compound	symmetry	system	experimental value	functional	remark	result
C10H11CoNO8	P21	-	-	r2SCAN+rVV10	-	compression modulus 30 GPa
Heusler Co2HfGa(1 1 1) surface	-	outermost layer a half-occupied layer of Co, subsurface Hf	-	r2SCAN	-	vacuum work function 3.6 eV
C4H16CoN11O3	C2/c, No. 15	-	volume 8.48 Å³/atom (153 K, diffraction)	r2SCAN+rVV10	-	mean atomic volume 8 Å³/atom
8H-ZnS	-	Li on the Zn site, growth environment in which the defect forms most readily, lattice site 2b (1/3, 2/3, 0.12)	-	r2SCAN with HSE06 band edges	further charges may be stable	formation energy with the Fermi level at midgap -0.16 eV
NbOBr2	P-1, No. 2	-	-	MACE-MPA-0+D3(BJ) (machine-learned potential)	doubtful	mean atomic volume 23 Å³/atom
Mg2HgS3 (magnesium mercury sulfide)	Fdd2, No. 43	-	-	r2SCAN	-	largest eigenvalue of κ_lat (r2SCAN, phonon BTE, T = 300 K) 1.79 W/(m K)
HfCoGe2 (hafnium cobalt germanide)	P4/nmm, No. 129	+1.5% (110) biaxial strain	-	vdW-DF2	-	N(E) within ~0.2 eV of EF 0.514 states/eV per atom
BaPdGe2	Pmmn	-	-	r2SCAN	-	ΔHf -0.7 eV atom⁻¹
CaAlC	R-3m	-	-	r2SCAN+rVV10	-	net magnetization 0.0 μ_B/atom
La3Ga3Ge2 (lanthanum gallium germanide)	Cmcm, No. 63	-	-	r2SCAN	-	wavelength of the dip in reflectivity 540 nm; reflectance at the dip 45 %
orthorhombic CuTa2O6	Pmmm	-	-	r2SCAN	-	magnitude of the Cu spin magnetic moment with spin-orbit coupling 0.67 μ_B
Li3NbO8 (lithium niobium oxide)	I-42m, No. 121	-	-	MACE-MPA-0 (machine-learned potential)	-	ΔHf -1.5 eV atom⁻¹